Calculated properties

AlSiS3 [R-3] by HSE06 hybrid DFT => theoretical band gap 3.3 eV
K2NiTeO6 [R3, rhombohedral] by r2SCAN+U => volume 14 Å³ per atom
chalcopyrite copper gallium diselenide by revPBE => lattice constant a 5.725 Å, lattice constant c 11.355 Å [experiment: a = 5.618 Å]
Sc6CuAu5 [Cmmm, orthorhombic] by r2SCAN meta-GGA => field gradient Vzz (Cu) 0.74 ×10²¹ V/m², field gradient's asymmetry (Cu) 0.02, quadrupole coupling size (Cu) 3.95 MHz, highest NQR line (Cu) 1.97 MHz
Y4ScMg [P4/mmm] by r2SCAN meta-GGA => resistivity times mean free path along worst axis 53.6 ×10⁻¹⁶ Ω m², spin polarisation of current -22 %
LiMgAlF6 [P321, trigonal] by r2SCAN meta-GGA => gap slope with pressure 87.3 meV/GPa, theoretical gap slope with log volume -7.51 eV, theoretical least direct gap slope with log volume -7.94 eV, hydrostatic bulk modulus 86.1 GPa
cubic La(100) deposited on tetragonal SrZnF4(001) by r2SCAN+rVV10 with HSE06 band edges (remark: this method failed a lab check: a barrier's change between two metals on one substrate) => electron barrier 1.38 eV, hole barrier 6.27 eV
B1 lanthanum phosphide, nitrogen substitutional on phosphorus (N_P), defect formation energy minimized over growth conditions by r2SCAN+rVV10 with HSE06 band edges => formation energy with Fermi level in mid gap 1.07 eV
cubic CdSe(100) with a tetragonal CdZnTe2(001) [zincblende (100)] overlayer, lattice match 3 by r2SCAN+rVV10 => work of separation 1.67 J/m², shortest distance across 2.48 Å, interface dipole -0.22 eV
glassy C57Si22H21 (ρ = 2.175 g/cm³) by r2SCAN+rVV10 (remark: a learned potential made the glass) => Young's modulus 143.907 GPa, mean coordination 3.514, mean bond length 1.752 Å, formation energy 0.334 eV/atom, pressure 0.236 GPa
MnCo5Ga2 [I4/mmm, tetragonal] by r2SCAN meta-GGA => redness a* less yellowness b* -6.6
NaTlNpTe3 [P21/m, monoclinic] by r2SCAN+rVV10 => distance to the next valence band of its spin 0.00 eV
WRe3ON7H4 [Pm, monoclinic] by r2SCAN meta-GGA => net magnetic moment 0.0 μB per atom
spinel manganese thiochromite [Fd-3m, cubic] by RPBE => spin moment of Mn 4.04 μB, spin moment of Cr 2.75 μB [experiment: ordered moment 4.7 μB (powder, for Mn, 4.2 K, neutron diffraction), ordered moment 3 μB (powder, for Cr, 4.2 K, neutron diffraction)]
Ni9Ge [P4/m, tetragonal], double counting: fixed, bands: pbesol, kelvin: 600 by PBEsol+DMFT at 600 K with a fixed double counting => magnetic ions' share of the states at the poorer edge of the gap by DMFT, taken as 0 if there is no gap or a wide band sets it 0.00 %
HgZnS2 [P-4m2, tetragonal], (1 1 2) facet, S termination above HgZn by r2SCAN meta-GGA => theoretical gap at face 0.91 eV
Hf3Co4As4 [Pm, monoclinic] by r2SCAN meta-GGA => electrons per atom (filled shells, Hf 5d) 3.2, band centre from the Fermi level (filled shells, Hf 5d) -3.20 eV, electrons per atom (filled shells, Co 3d) 7.9, band centre from the Fermi level (filled shells, Co 3d) -2.06 eV, electrons per atom (filled shells, As 4s) 1.5, band centre from the Fermi level (filled shells, As 4s) -12.36 eV
CuInVO5 [P21/c] by r2SCAN+U => energy above hull 1 meV/atom, density 5.17 g/cm³
CaSe3 [Aea2, orthorhombic] by r2SCAN meta-GGA => theoretical band gap 0.4 eV
K2CaSn2S4 [C2/m] by r2SCAN+rVV10 => energy above hull 48 meV/atom, cohesive energy 3.84 eV/atom, density 3.01 g/cm³, formation energy with spin-orbit coupling -1.248 eV/atom
hcp rhodium [P63/mmc, hexagonal] by r2SCAN meta-GGA => resistivity times mean free path along worst axis 4.44 ×10⁻¹⁶ Ω m²
Mg2HfZn6 [Immm, orthorhombic] by r2SCAN meta-GGA => plasma frequency 5.66 eV, rms Fermi velocity 7.87 ×10⁵ m/s, resistivity times mean free path 12.9 ×10⁻¹⁶ Ω m², lowest plasma frequency 4.83 eV, highest plasma frequency 6.87 eV, resistivity times mean free path along best axis 8.62 ×10⁻¹⁶ Ω m²
rhombohedral BaNiF6(10-10) with a cubic In2O3(100) overlayer by r2SCAN+rVV10 => shortest distance across 2.13 Å
Ta2W2C3 [Pmc21, orthorhombic] by r2SCAN meta-GGA => bulk modulus 329 GPa